* CaAcAlS₄ (No. 11): r²SCAN average volume per atom 24 Å³ per atom
* Ag₃PTe₄ (No. 31): r2SCAN+rVV10 average volume per atom 30 Å³ per atom
* HfTi5Mo2Ga4 (C2/m): HSE06 average volume per atom 16 Å³ per atom
* Nd₂Te₃ (No. 62): r²SCAN average volume per atom 33 Å³ per atom [observed: volume = 31.72 Å³/atom (153 K, diffraction)]
* Cs₂HgF₆ (No. 225): r²SCAN average volume per atom 21 Å³ per atom
* MgPd₄Zn₂Ge (No. 123): r²SCAN average volume per atom 15 Å³ per atom
* Nb₆MnMg (No. 200), -2.4% uniaxial strain along [111]: HSE06 average volume per atom 17 Å³ per atom
* TiNi (No. 129): HSE06 average volume per atom 13 Å³ per atom [observed: TiNi (P21/m): volume = 13.69 Å³/atom (diffraction)]